Computed values

crystal	symmetry	case	theory	result	lab value
AgBSe2	I-42d	-	HSE06	calculated band gap 2.62 eV	-
beta-WB	Cmcm	+1.6% uniaxial strain along [010]	HSE06	calculated band gap 0.00 eV	unstrained WB (Cmcm): band gap = 0 eV (a metal, no gap)
AsS2	C2	-	r2SCAN + spin-orbit coupling	undoped carriers of each sign (900 K) 1.8e+15 per cm³	-
Y2NiRh4B4	Fmmm	-	r²SCAN	permittivity at 633 nm (ε1) -0.14; permittivity at 633 nm (ε2) 20	-